PBE0 predicts that C on O's site next to N on O's site in β-Ga2O3 (C2/m) has a binding energy (positive if they attract) (C_O(+3) + N_O(0) → C_O–N_O(+3)) of 2.87 eV and a binding energy (positive if they attract) (C_O(0) + N_O(-1) → C_O–N_O(-1)) of 1.85 eV.
r²SCAN+rVV10 gives Bi₂Se₃ (P2₁/m) an elastic constant (C46) of 1.4 GPa.
In experiments on Pt2Si (I4/mmm), a = 3.933, c = 5.91 Å (tetragonal). r2SCAN meta-GGA gives Pt2Si (I4/mmm) a lattice constant a of 3.942 Å and a lattice constant c of 5.964 Å.
Experimentally, Sr2VO4 (I4/mmm) has a volume of 13.22 Å³/atom (diffraction). r²SCAN+U gives Sr₂VO₄ (P2₁/c) a volume of 15 Å³/atom.